First-principles data

Compound & Space group & System & Functional & Remark & Result & measured \\
\hline
B1 HfN & - & -3.6% biaxial strain parallel to (110) & DFT (PBE) & - & density of states within about 0.2 eV of the Fermi level 0.277 states/eV per atom; mean Fermi velocity 11.27 10⁵ m/s; energy relative to the unstrained cell 52.58 meV/atom; mean in-plane stress, positive in tension -21.62 GPa & - \\
Sc3Cr3S7 & R3, no. 146 & - & r2SCAN meta-GGA & - & mean voltage with Li down to 0.05 V 0.77 V; capacity for Li down to 0.05 V 728 mAh/g; change of volume with Li down to 0.05 V 81 % & - \\
MoSi2O5(PO4) & Ccc2 & - & r²SCAN+U & - & density 3.23 g/cm³; energy above competing phases 44 meV/atom & - \\
HfPtSi & F-43m, no. 216 & - & RPBE & - & lowest optical phonon at the zone centre (negative if imaginary) 173.9 cm⁻¹ & - \\
K2SiF6 & P-3m1, no. 164 & - & r2SCAN meta-GGA & without LO-TO splitting & top optical phonon 721 cm-1 & K2SiF6 (cubic, Fm-3m): highest zone-centre phonon = 722 cm⁻¹ (powder, infrared and INS) \\
InPaO4 & C2/c, no. 15 & - & r²SCAN+rVV10 & - & energy above competing phases -4 meV/atom & - \\
KNaPbCl6 & P21, no. 4 & - & r²SCAN+rVV10 & - & volume 26.9 Å³/atom & - \\
Na4HI3 & Pm-3m, no. 221 & - & PET-OMAD-S (machine-learned potential) & - & bulk modulus 17 GPa & - \\
ordered Mg0.75Zn0.25O & I4/mmm, no. 139 & +1.2% biaxial strain parallel to (001) & rigid-ion Morse (force field) & - & volume 9.6 Å³/atom & - \\
Cs6V2Br5F7 & P4mm, no. 99 & - & r²SCAN+U & - & largest atomic moment 1.50 μB; magnetisation 0.00 T; lead of parallel spins over the best other order -14 meV per magnetic atom & - \\
A15 Ta3Au & - & - & DFT (PBE) & - & volume 18.0 Å³/atom & volume = 17.78 Å³/atom (diffraction) \\
TeOF2 & P41, no. 76 & - & r²SCAN+rVV10 & - & energy above competing phases -4 meV/atom & - \\
ScNbC2 & P63/mmc & - & r2SCAN meta-GGA & - & density 5.71 g/cm³; cohesive energy 7.05 eV/atom; states at Fermi level 0.16 per eV per atom & - \\
MoP & P-6m2, no. 187 & - & DFT (PBEsol) & - & volume 14.1 Å³/atom & volume = 14.35 Å³/atom (diffraction) \\
RbHgAs & P63/mmc, no. 194 & - & r²SCAN+rVV10 & - & energy of formation -0.45 eV/atom & - \\
Ca2Bi2TeCl5 & P-3m1 & - & r²SCAN+rVV10 & - & density 4.41 g/cm³; energy above competing phases 37 meV/atom; cohesive energy 3.72 eV/atom & - \\